DFT results

Calculations on NV⁻ in 3C-SiC (cap: Ge+Ge, back: C) at strain ε = (−2, −2, −0.5)% with ΔSCF r2SCAN yield a ZPL energy of 1.043 eV. Calculations on Zn₂GaTaN₄ in I-4, #82 (temperature: 300, grain: 20) with Boltzmann equation in PET-OMAD (on a structure that the potential relaxed and DFT didn't) yield a κ-weighted median phonon MFP (MLIP, BTE, 300 K) of 178.2 nm and an orientationally averaged lattice thermal conductivity κ_lat with grain-boundary scattering (d = 20 nm, T = 300 K, ML potential, BTE) of 6.8 W m⁻¹ K⁻¹. With r2SCAN meta-GGA, we obtain for W6Ni3Si4 in C2/m an enthalpy of formation of -0.27 eV atom⁻¹. With r2SCAN+rVV10, we obtain for zinc phosphorus triselenide (Zn₂P₂Se₆) in P-31m, #162 an energy above the lowest-energy combination of other phases of -12 meV atom⁻¹. With r2SCAN meta-GGA, we obtain for YOs₂C₂ in P-3m1, #164 a density of 12.35 g/cm3, an energy above the lowest-energy combination of other phases of 322 meV atom⁻¹, an energy of cohesion of 7.07 eV atom⁻¹ and a density of states at the Fermi level of 0.55 per eV per atom. With DFT (PBEsol), we obtain for AgSn₃ in P-3m1, #164 a cell volume per atom of 23.9 Å3/atom. With r2SCAN meta-GGA, we obtain for LuGaSeS in R3m, #160 a cell volume per atom of 24.4 Å3/atom. In experiments on ZnO (P63mc), the volume is 11.90 Å³/atom (293 K, diffraction). Calculations on ZnO in Cmc21 with rigid-ion Morse (force field) yield a cell volume per atom of 11.6 Å3/atom. With DFT (PBEsol), we obtain for LaPt2B2C in I4/mmm a (ρλ)_c of 10.72 10⁻¹⁶ Ω m². Calculations on VMnGe₂ in P2₁, #4 with r2SCAN meta-GGA yield an incompressibility of 106 GPa. With r2SCAN meta-GGA, we obtain for NaAcF₄ in P3, #143 a cell volume per atom of 14.9 Å3/atom. As measured, Ti2Ag (I4/mmm) has a formation enthalpy of -6.901 kJ/mol (powder, direct synthesis calorimetry). Calculations on Ti₂Ag in I4/mmm, #139 with PET-OMAD-S (machine-learned potential) yield an enthalpy of formation of -0.08 eV atom⁻¹. With HSE06 hybrid DFT, we obtain for Tl₂SiSe₃ in P-1, #2 a computed direct band gap of 2.20 eV. With r2SCAN meta-GGA, we obtain for Cu₂Re₃Se₆ in C2/c, #15 a magnetic moment per atom of 0.00 μB/atom. Measurements on BaFe2Al9 (P6/mmm) find a density of 3.64 g/cm³ (single crystal, measured density). With r2SCAN meta-GGA, we obtain for BaFe₂Al₉ in P6/mmm, #191 a density of 3.76 g/cm3, an energy above the lowest-energy combination of other phases of -14 meV atom⁻¹, an energy of cohesion of 3.91 eV atom⁻¹ and a density of states at the Fermi level of 0.46 per eV per atom. Calculations on Sn6SiF16 in C2/c with r2SCAN+rVV10 (remark: without LO-TO splitting) yield a top zone-centre optical mode of 729 cm-1. With SevenNet-0 (machine-learned potential), we obtain for a neutral nitrogen vacancy defect (v_N) (next to 4 Hf and 2 Ti) in HfTi₂N₃ in I4/mmm, #139 (30-atom cell, from the pure elements) a formation energy E_f of 3.38 eV. Calculations on Na₃AuN₄ in P-3m1, #164 with r2SCAN meta-GGA yield an enthalpy of formation of -0.11 eV atom⁻¹. Calculations on InAuPdGe in P3m1, #156 with SevenNet-0 (machine-learned potential) (remark: doubtful: it relaxed to a cell whose proportions differ from the given one's by over 8%) yield a lowest q = 0 optical phonon frequency ν_opt (minus sign if imaginary) of 57.85 cm-1. With r2SCAN meta-GGA, we obtain for SrAu₂(SO₄)₄ in C2/c, #15 an ion-clamped dielectric constant of 3.03. Calculations on LiCePd₂P₂ in P-3m1, #164 with r2SCAN meta-GGA yield a magnetic moment per atom of 0.00 μB/atom. With DFT (PBEsol), we obtain for NbCu in P6₃/mmc, #194 an incompressibility of 167 GPa. Calculations on Pb₂SnCd₂S₅(11-20) surface in R3m, #160 (8.0 Å film) with DFT-LDA yield an E_vac − E_CBM of 3.77 eV. Calculations on silver tetraiodozincate (Ag₂ZnI₄) in I-42m, #121 with HSEsol yield a computed band gap E_g of 3.12 eV. With r2SCAN meta-GGA, we obtain for Ra2BiPaO6 in C2/m a magnetic moment per atom of 0.00 μB/atom. Calculations on Rb₃TbCl₆ in R3, #146 with r2SCAN meta-GGA (remark: 4f moments left out) yield a magnetic moment per atom of 0.00 μB/atom. When CaSi2 (3-layer polytype, R-3m) at ambient pressure is measured, the band gap is 0 eV (metallic, no gap). Calculations on tr3-calcium disilicide (at 1 GPa) with DFT (PBEsol) yield a computed band gap E_g of 0.00 eV. Calculations on Cd₂SeTe in R3m, #160 with DFT (PBE) yield a cell volume per atom of 32.7 Å3/atom. With SevenNet-0 (machine-learned potential), we obtain for InAlAsSb in R3m, #160 an enthalpy of formation of -0.25 eV atom⁻¹. With r2SCAN meta-GGA, we obtain for SrCu₂As₂ in I4/mmm, #139 an α_sol (flat surface) of 52 %, a quasi-static Q_LSPR (−ε_1/ε_2) at 633 nm of 0.10, a R at 633 nm of 42 % and a T_vis (10 nm film) of 47 %. Experiment gives NiO(OH) (β) a density of 4.62 g/cm³ (powder, X-ray diffraction). Calculations on NiO(OH) in Pmn21 with r2SCAN+U yield a density of 5.14 g/cm3, an energy above the lowest-energy combination of other phases of 21 meV atom⁻¹ and a density of states at the Fermi level of 0.18 per eV per atom. With HSE06 hybrid DFT, we obtain for CsTlTe₂ in I-4m2, #119 a computed band gap E_g of 0.73 eV.